DFT results

monoclinic CuAl2Cl8 (copper(II) tetrachloroaluminate) (space group P21/c, monoclinic) by r2SCAN+U+rVV10 -> atomic volume 25.3 Å^3/atom [measured: volume = 26.95 Å³/atom (293 K, diffraction)]
EuAuIn4 (space group Cmcm) by DFT (r2SCAN) -> atomic volume 24.9 Å^3/atom [measured: volume = 24.70 Å³/atom (296 K, diffraction)]
trigonal Pt2TcO6 (space group P-31m, trigonal) by DFT (r2SCAN) -> atomic volume 10.7 Å^3/atom
tetragonal SrCa2CuN (space group P4/mmm, tetragonal) by DFT (r2SCAN) -> atomic volume 24.2 Å^3/atom
TaMo2Si3C6 (space group P3m1) by DFT-PBEsol -> atomic volume 11.7 Å^3/atom
monoclinic PdPtAuCu2 (space group Cm, monoclinic), P = 2.5 GPa by DFT-PBEsol -> atomic volume 13.8 Å^3/atom
monoclinic BaCuPuTe4 (space group P21/m, monoclinic) by r2SCAN+rVV10 -> atomic volume 31.0 Å^3/atom
cubic MgY3O (space group Pm-3m, cubic) by LAK -> atomic volume 23.4 Å^3/atom
tetragonal AlAg2 (space group I4/mmm, tetragonal) by optB88-vdW -> atomic volume 16.8 Å^3/atom
KMgBi (space group P4/nmm) by SCAN -> atomic volume 33.6 Å^3/atom
tetragonal Ga4NPAs2 (space group P-42m, tetragonal) by mBEEF -> atomic volume 19.0 Å^3/atom
tetragonal ordered Na0.5Li1.5Te (space group P-4m2, tetragonal) by MACE-MPA-0 (machine-learned potential) -> atomic volume 25.9 Å^3/atom
trigonal IrCoCu2Al6 (space group P-3m1, trigonal), P-3m1 ordering, 0% unlike pairs by DFT (r2SCAN) -> atomic volume 14.6 Å^3/atom
monoclinic Li2ScPaTe4 (space group P2/m, monoclinic) by r2SCAN+rVV10 -> atomic volume 27.2 Å^3/atom
orthorhombic Ca2IrCuGa (space group Imm2, orthorhombic) by DFT (r2SCAN) -> atomic volume 20.4 Å^3/atom
RhSnPb (space group Pba2), 2 + 2 superlattice by MACE-MPA-0 (machine-learned potential) -> atomic volume 22.3 Å^3/atom
orthorhombic Rb3K3Hg3Te2Se (space group Imm2, orthorhombic), P = 2 GPa by SevenNet-l3i5+D3(BJ) (machine-learned potential) (remark: doubtful: it relaxed to a cell whose proportions differ from the given one's by over 8%) -> atomic volume 32.6 Å^3/atom
tetragonal CuGaRhS4 (space group P4122, tetragonal) by DFT (r2SCAN) -> atomic volume 17.4 Å^3/atom
Ti5ZnSb3 (space group P63/mcm) by r2SCAN+rVV10 -> atomic volume 17.5 Å^3/atom
monoclinic Zr2CuAl3 (space group Cm, monoclinic) by DFT (r2SCAN) -> atomic volume 17.4 Å^3/atom
rhombohedral Sr2Zr7O16 (space group R-3, rhombohedral) by DFT (r2SCAN) -> atomic volume 12.8 Å^3/atom
orthorhombic CsAlTe2 (space group Immm, orthorhombic), P = 4 GPa by DFT (r2SCAN) -> atomic volume 34.4 Å^3/atom
orthorhombic Y2ZrRu (space group Imm2, orthorhombic) by DFT (r2SCAN) -> atomic volume 24.2 Å^3/atom
hexagonal Sc3Mg3PtAu2 (space group P-62m, hexagonal) by DFT (r2SCAN) -> atomic volume 19.8 Å^3/atom
tetragonal ScNi2Au (space group P4/mmm, tetragonal) by DFT (r2SCAN) -> atomic volume 14.1 Å^3/atom
Ba2Nb2O7 (space group C2/m), +3% uniaxial strain along [010] by MACE-MPA-0 (machine-learned potential) -> atomic volume 21.3 Å^3/atom
tetragonal RbNa2PSe4 (space group P-421c, tetragonal) by r2SCAN+rVV10 -> atomic volume 26.8 Å^3/atom
Ni0.333Ca0.667Nb2O6 (space group Pbcn, orthorhombic), configurationally random alloy by r2SCAN+U -> atomic volume 12.2 Å^3/atom
tetragonal Tl2CuSbS4 (space group I-42m, tetragonal) by PET-OMAD-S (machine-learned potential) -> atomic volume 26.6 Å^3/atom
tetragonal Fe2PdAg (space group P4/mmm, tetragonal) by DFT (r2SCAN) -> atomic volume 14.1 Å^3/atom
orthorhombic Nb11W (space group Immm, orthorhombic), +1.5% axial strain in the [010] direction by PET-MAD-S 1.6 (machine-learned potential) -> atomic volume 18.1 Å^3/atom
Ca10Sn6F (space group I-42m) by DFT (r2SCAN) -> atomic volume 29.6 Å^3/atom